Crystal, Space group, System, Method, Result, observed
tetragonal Ti₂ZnGa, No. 123, -, HSE06, lowest zone-center optical phonon frequency (negative if imaginary) 162.6 1/cm, -
HfMoS3Te, P3m1, at 4 GPa, rVV10, lowest zone-center optical phonon frequency (negative if imaginary) 30.07 1/cm, -
monoclinic KNN, No. 6, "biaxial ε_∥ = -1.5%, (001) plane", PBEsol, lowest zone-center optical phonon frequency (negative if imaginary) 93.25 1/cm; mean clamped-ion dielectric constant 5.321; long-wavelength index of refraction (isotropic average) 2.307, "Na0.5K0.5NbO3 (alloy, Amm2): refractive index 2.23 (film, at 670 nm, along c, 298 K, approximate value, waveguide refractometry); unstrained KNaNb2O6 (alloy, Amm2): electronic permittivity 4.8 (99% dense, 295 K, oscillator fit to infrared reflectivity and THz spectra)"
trigonal CaBiAsO₆, No. 149, -, r2SCAN, lowest zone-center optical phonon frequency (negative if imaginary) 106.5 1/cm; mean clamped-ion dielectric constant 3.954; long-wavelength index of refraction (isotropic average) 1.988; linear birefringence (e-ray index minus o-ray index) -0.320, -
orthorhombic Pb₃Se₄, No. 55, -, SevenNet-0 (machine-learned potential), lowest zone-center optical phonon frequency (negative if imaginary) 19.36 1/cm, -
tetragonal SrPtGe₃, No. 107, same cell size and shape as SrNiGe₃, r2SCAN, lowest zone-center optical phonon frequency (negative if imaginary) 99.68 1/cm, -
orthorhombic CaScZn₄, No. 47, "biaxial ε_∥ = -1%, (001) plane", PBEsol, lowest zone-center optical phonon frequency (negative if imaginary) 93.77 1/cm, -
chalcopyrite zinc germanium arsenide, No. 122, at 2 GPa, r2SCAN, lowest zone-center optical phonon frequency (negative if imaginary) 72.28 1/cm, -
hexagonal AuCuGa₂O₄, No. 187, -, PBEsol, lowest zone-center optical phonon frequency (negative if imaginary) 51.62 1/cm; average κ_L at 300 K 19.04 W/m-K; in-plane (⊥ c) lattice thermal conductivity at 300 K 17.93 W/m-K; c-axis phonon thermal conductivity κ_ph at T = 300 K 21.25 W/m-K; average lattice thermal conductivity of the isotopically pure crystal at 300 K 19.27 W/m-K, -
monoclinic niobium dioxyfluoride, No. 9, -, PET-OMat-S+D3(BJ) (machine-learned potential), lowest zone-center optical phonon frequency (negative if imaginary) 70.13 1/cm, -
cubic AgCuSb, No. 216, "-4.5% biaxial strain in (001), no Poisson relaxation", r2SCAN, lowest zone-center optical phonon frequency (negative if imaginary) 121.3 1/cm, -
tetragonal Al₄PNSb₂, No. 121, -, MACE-MPA-0 (machine-learned potential), lowest zone-center optical phonon frequency (negative if imaginary) 57.20 1/cm, -
GdRhH6, R-3m, -, SevenNet-0 (machine-learned potential), lowest zone-center optical phonon frequency (negative if imaginary) -75.10 1/cm, -
rhombohedral Li₂AgBiBr₆, No. 146, "biaxial ε_∥ = +1%, (0001) plane", PBEsol, lowest zone-center optical phonon frequency (negative if imaginary) 39.17 1/cm; mean clamped-ion dielectric constant 5.072; long-wavelength index of refraction (isotropic average) 2.252; linear birefringence (e-ray index minus o-ray index) 0.001, -
trigonal Zn₂Hg₂SeTe₃, No. 156, -, PET-MAD-S 1.6 (machine-learned potential), lowest zone-center optical phonon frequency (negative if imaginary) 18.74 1/cm, -
hexagonal LiSrP, No. 187, -, PBEsol, lowest zone-center optical phonon frequency (negative if imaginary) 126.8 1/cm, -